Calculations on Tl3Cr2VSe6 [C2/m] with r2SCAN yield a Cr magnetic moment of 3.01 μ_B and a V magnetic moment of 2.06 μ_B.
With r2SCAN, we obtain for Ag2BO2F [Cmcm] (remark: has imaginary modes) an ε_s of 7.
With r²SCAN+rVV10, we obtain for rhombohedral Bi₂S₃ (bismuth(III) sulfide) [R3̄m, rhombohedral] a shear modulus of 21 GPa and a Young's modulus of elasticity of 53 GPa. Experimentally, Bi2S3 (Pnma) has a Young's modulus of 41.5 GPa.
With r2SCAN, we obtain for tetragonal GaGeSiY [P4/mmm, tetragonal] a unit-cell parameter a of 4.236 Å, a c of 8.463 Å, a theoretical density of 5.671 g/cc and an average distance from each atom to its closest neighbor of 2.919 Å.